SevenNet-0 (machine-learned potential) predicts that Mo5Al2 in R-3m (remark: without LO-TO splitting) has a top zone-centre optical mode of 281 cm⁻¹.

r2SCAN+D3(BJ) gives urea phase IV (CH₄N₂O) (at 1 GPa) (remark: without LO-TO splitting) a top zone-centre optical mode of 3598 cm⁻¹.

GGA-PBEsol predicts that CdK₂Rb₂P₂ in R-3m (remark: without LO-TO splitting) has a top zone-centre optical mode of 341 cm⁻¹.

r2SCAN+D3(BJ) gives SrS3 in Aea2 (remark: without LO-TO splitting) a top zone-centre optical mode of 484 cm⁻¹.

PET-OMat-S (machine-learned potential) predicts that AlGaS2Se in Cm (remark: without LO-TO splitting) has a top zone-centre optical mode of 413 cm⁻¹.

HSE gives LuCoIrGe2 in I-4m2 (+0.75% biaxial strain in the (001) plane) (remark: without LO-TO splitting) a top zone-centre optical mode of 306 cm⁻¹.

GGA-PBEsol predicts that Al₂CaB₂O₇ in R32 (at 4 GPa) (remark: without LO-TO splitting) has a top zone-centre optical mode of 1300 cm⁻¹.

SevenNet-l3i5 (machine-learned potential) predicts that Ru₄Nb₃Ge₄ in Immm (remark: doubtful: it relaxed to a cell whose proportions differ from the given one's by over 8%; without LO-TO splitting) has a top zone-centre optical mode of 308 cm⁻¹.

r²SCAN gives PdP2O6 in Pmna (remark: without LO-TO splitting) a top zone-centre optical mode of 1200 cm⁻¹.

SevenNet-0 (machine-learned potential) predicts that NbCs₂Br₂I₄ in I4/mmm (remark: without LO-TO splitting) has a top zone-centre optical mode of 223 cm⁻¹.

Experiment gives Se (trigonal, P3121) at ambient pressure a highest zone-centre phonon of 29.5 meV (A1 mode, Raman). rVV10 predicts that selenium in C2/m (at 4 GPa) (remark: without LO-TO splitting) has a top zone-centre optical mode of 144 cm⁻¹.

HSE gives TaGaSe₄ in P2/c (remark: without LO-TO splitting) a top zone-centre optical mode of 281 cm⁻¹.

PET-OMat-S (machine-learned potential) predicts that Pb₅SrTe₆ in C2/m (remark: without LO-TO splitting) has a top zone-centre optical mode of 115 cm⁻¹.

r2SCAN+rVV10 gives CdNdCsTe₃ in Cmcm (remark: without LO-TO splitting) a top zone-centre optical mode of 164 cm⁻¹.

r²SCAN predicts that Ge₅Si₃ in Pm (+2.4% biaxial strain in the (001) plane) (remark: without LO-TO splitting) has a top zone-centre optical mode of 398 cm⁻¹.

GGA-PBEsol gives TaLaSr₂O₆ in C2/m (remark: without LO-TO splitting) a top zone-centre optical mode of 768 cm⁻¹.

Experiment gives Ba2SiO4 (Pnma) a highest zone-centre phonon of 910 cm⁻¹ (powder, Raman). r2SCAN0 predicts that orthorhombic Ba2SiO4 in Pnma (remark: without LO-TO splitting) has a top zone-centre optical mode of 964 cm⁻¹.

GGA-PBEsol predicts that HfZn2Sb in I-4m2 (remark: without LO-TO splitting) has a top zone-centre optical mode of 179 cm⁻¹.

SevenNet-0 (machine-learned potential) gives Rb2NaNF6 in Fm-3m (remark: without LO-TO splitting) a top zone-centre optical mode of 552 cm⁻¹.

r²SCAN predicts that CuLaO₃ in Ama2 (remark: without LO-TO splitting) has a top zone-centre optical mode of 663 cm⁻¹.

PET-MAD-S 1.6 (machine-learned potential) gives Zn₄Ca₂SrBaGe₄ in C2/m (remark: without LO-TO splitting) a top zone-centre optical mode of 221 cm⁻¹.

MACE-MPA-0 (machine-learned potential) predicts that AlSrN in P4/nmm (remark: without LO-TO splitting) has a top zone-centre optical mode of 706 cm⁻¹.

As measured, HgSe (F-43m) has a highest zone-centre phonon of 133 cm⁻¹ (90 K, Raman scattering). r²SCAN predicts that zinc-blende HgSe in F-43m (remark: without LO-TO splitting) has a top zone-centre optical mode of 115 cm⁻¹.

r2SCAN+rVV10 predicts that La₂SrTe₄ in Cmcm (remark: has imaginary modes; without LO-TO splitting) has a top zone-centre optical mode of 158 cm⁻¹.

MACE-MPA-0 (machine-learned potential) gives AgCoBa₂N in P4/mmm (remark: without LO-TO splitting) a top zone-centre optical mode of 617 cm⁻¹.

GGA-PBEsol gives HfAg₂Rb₂S₄ in C222 (remark: without LO-TO splitting) a top zone-centre optical mode of 363 cm⁻¹.

MACE-MPA-0 (machine-learned potential) gives CsFeF6 in R-3m (on the lattice of CsOsF6) (remark: without LO-TO splitting) a top zone-centre optical mode of 515 cm⁻¹.

HSE predicts that CoRuTa in P6₃/mmc (+1.5% uniaxial strain along [0001]) (remark: without LO-TO splitting) has a top zone-centre optical mode of 271 cm⁻¹.

r²SCAN gives monosodium phosphoramidate in P6₃ (remark: without LO-TO splitting) a top zone-centre optical mode of 3085 cm⁻¹.

HISS predicts that AgRhSr₂ in P4/mmm (remark: without LO-TO splitting) has a top zone-centre optical mode of 148 cm⁻¹.

GGA-PBEsol gives IrRuY in Imma (+1.5% biaxial strain in the (001) plane) (remark: without LO-TO splitting) a top zone-centre optical mode of 238 cm⁻¹.

r²SCAN gives Th₂N₂Se in P-3m1 (remark: without LO-TO splitting) a top zone-centre optical mode of 490 cm⁻¹.